Calculated properties

With r2SCAN+rVV10, we obtain for BiF$_{5}$ (I4/m) a V/N of 14 Å^3/atom. Experimentally, it has a volume of 15.26 Å³/atom (diffraction). Calculations on chalcopyrite MgGeP$_{2}$ (-2% (100) biaxial strain) with r²SCAN yield a V/N of 22 Å^3/atom. Calculations on zinc-blende CdS (F-43m) (+1% uniaxial strain along [001]) with r2SCAN+D3(BJ) yield a V/N of 25 Å^3/atom. In the lab, unstrained CdS (F-43m) shows a volume of 24.81 Å³/atom (diffraction). With r2SCAN+rVV10, we obtain for RbTl$_{3}$U$_{2}$Te$_{6}$ (C2/m) a V/N of 37 Å^3/atom. With r2SCAN+rVV10, we obtain for Cs$_{2}$KPaSe$_{4}$ (P2/m) a V/N of 36 Å^3/atom. With r2SCAN+rVV10, we obtain for Ge$_{4}$SiTe$_{6}$ (Cc) a V/N of 31 Å^3/atom. With HSEsol+SOC, we obtain for ScPtPd$_{2}$ (P4/mmm) a V/N of 15 Å^3/atom. With PET-MAD-S 1.6+D3(BJ) (machine-learned potential), we obtain for macedonite (PbTiO$_{3}$) (-1% (110) biaxial strain) (remark: doubtful: it relaxed to a cell whose proportions differ from the given one's by over 8%) a V/N of 12 Å^3/atom. In experiments on unstrained PbTiO3 (P4mm), the volume is 12.68 Å³/atom (298 K, diffraction). Calculations on Sr$_{6}$AlIr$_{2}$O$_{12}$ (C2/m) with r²SCAN yield a V/N of 13 Å^3/atom. Calculations on TiTa$_{2}$Nb$_{2}$ (C2/m) with LDA yield a V/N of 17 Å^3/atom. Calculations on MgZn$_{4}$SeTe$_{4}$ (R3m) (at a pressure of 4 GPa) with OFR2 yield a V/N of 26 Å^3/atom. Calculations on CsKPdC$_{2}$ (P3m1) with MACE-MPA-0 (machine-learned potential) yield a V/N of 27 Å^3/atom. With r2SCAN+U, we obtain for CdNpMoO$_{6}$ (P4$_{2}$nm) a V/N of 13 Å^3/atom. With PBEsol, we obtain for VMoP$_{2}$ (P$\bar{6}$m2) a V/N of 14 Å^3/atom. Calculations on B2 ScAg (Pm-3m) with PET-MAD (a learned potential that was trained on r2SCAN), at its own relaxed structure and not DFT's yield a V/N of 20 Å^3/atom. In the lab, it shows a volume of 19.86 Å³/atom (diffraction). With SCAN, we obtain for NiAl (P6/mmm) a V/N of 13 Å^3/atom. When NiAl (Pm-3m) is measured, the volume is 11.96 Å³/atom (diffraction).